trigonal KSbO<sub>3</sub> in P-31m by r²SCAN -> formation energy -1.66 eV atom⁻¹
orthorhombic PbLuCuTe<sub>3</sub> in Cmcm by r2SCAN+rVV10 -> formation energy -0.80 eV atom⁻¹
rhombohedral Sc<sub>3</sub>Ni<sub>6</sub>SiB<sub>2</sub> in R-3m by r²SCAN -> formation energy -0.65 eV atom⁻¹
cubic TaOF<sub>3</sub> in I-43m by r2SCAN+D4 -> formation energy -3.31 eV atom⁻¹
tetragonal Na<sub>4</sub>CO<sub>4</sub> in I-42m by HSE -> formation energy -1.34 eV atom⁻¹
GaZrS3 in P3m1 by r2SCAN+rVV10 -> formation energy -1.38 eV atom⁻¹
layered LiFeO<sub>2</sub> by r2SCAN+U -> formation energy -1.92 eV atom⁻¹ [expt.: LiFeO2 (alloy, Fm-3m): formation enthalpy = -750.7 kJ/mol (solution calorimetry)]
CaHPO4·2H2O in Cc by r2SCAN+rVV10 -> formation energy -1.92 eV atom⁻¹ [expt.: formation enthalpy = -2403.6 kJ/mol for CaHPO4(H2O)2 (single crystal, 298 K)]
rhombohedral Dy<sub>2</sub>Pt<sub>4</sub>Ga<sub>3</sub> in R-3m by r²SCAN -> formation energy -0.94 eV atom⁻¹
trigonal Ba<sub>2</sub>CaNb<sub>3</sub>O<sub>9</sub> in P-3m1 by r²SCAN -> formation energy -3.06 eV atom⁻¹
tetragonal MgRuRhH<sub>5</sub> in P4mm by r²SCAN -> formation energy -0.08 eV atom⁻¹
HoMgO3 in Pnma by r²SCAN -> formation energy -2.93 eV atom⁻¹